{"formula": "NdSe (Fm-3m, 8 atoms per cell, polycrystal, powder X-ray diffraction)", "source": "experimental", "unit-cell volume": "205.7 Å³, or 25.71 Å³ per atom"}
{"formula": "Fe3SnC (perovskite, Pm-3m, 5 atoms per cell)", "source": "experimental", "unit-cell volume": "57.51 Å³, or 11.50 Å³ per atom"}
{"formula": "K3Tc2Cl8 (P3121, Z = 3, diffraction)", "source": "experimental", "unit-cell volume": "1178 Å³, or 30.20 Å³ per atom"}
{"formula": "MnSbSe2I (C2/m, 20 atoms per cell, 153 K, diffraction)", "source": "experimental", "unit-cell volume": "543.1 Å³, or 27.15 Å³ per atom"}
{"formula": "Cr3RhN (Pm-3m, Z = 1, powder)", "source": "experimental", "unit-cell volume": "57.51 Å³, or 11.50 Å³ per atom"}
{"formula": "K2LiGaAs2 (Cmce, Z = 8, diffraction)", "source": "experimental", "unit-cell volume": "1182 Å³, or 24.63 Å³ per atom"}
{"formula": "CaWO4 (scheelite, I41/a, Z = 4, powder, 1273 K, HT-XRD Rietveld)", "source": "experimental", "unit-cell volume": "327 Å³, or 13.63 Å³ per atom"}
{"formula": "MnO2 (λ, Fd-3m, Z = 16, powder, X-ray diffraction)", "source": "experimental", "unit-cell volume": "517.8 Å³, or 10.79 Å³ per atom"}
{"formula": "Ti2N (δ', I41/amd, 12 atoms per cell, 298 K, nominal composition, outside single-phase range)", "source": "experimental", "unit-cell volume": "150.9 Å³, or 12.58 Å³ per atom"}
{"formula": "CoO (Fm-3m, 8 atoms per cell, diffraction)", "source": "experimental", "unit-cell volume": "77.67 Å³, or 9.71 Å³ per atom"}
{"formula": "Nd2AlO3N (I4mm, Z = 2)", "source": "experimental", "unit-cell volume": "172 Å³, or 12.28 Å³ per atom"}
{"formula": "VC (NaCl type, Fm-3m, 8 atoms per cell)", "source": "experimental", "unit-cell volume": "72.93 Å³, or 9.12 Å³ per atom"}
{"formula": "LiCdCrF6 (P-31c, Z = 2, powder X-ray diffraction)", "source": "experimental", "unit-cell volume": "212.2 Å³, or 11.79 Å³ per atom"}
{"formula": "ScNi2 (Fd-3m, Z = 8, diffraction)", "source": "experimental", "unit-cell volume": "332.2 Å³, or 13.84 Å³ per atom"}
{"formula": "ZnFe2O4 (Fd-3m, Z = 8)", "source": "experimental", "unit-cell volume": "601.4 Å³, or 10.74 Å³ per atom"}
{"formula": "NpAs (Fm-3m, 8 atoms per cell, diffraction)", "source": "experimental", "unit-cell volume": "197.3 Å³, or 24.67 Å³ per atom"}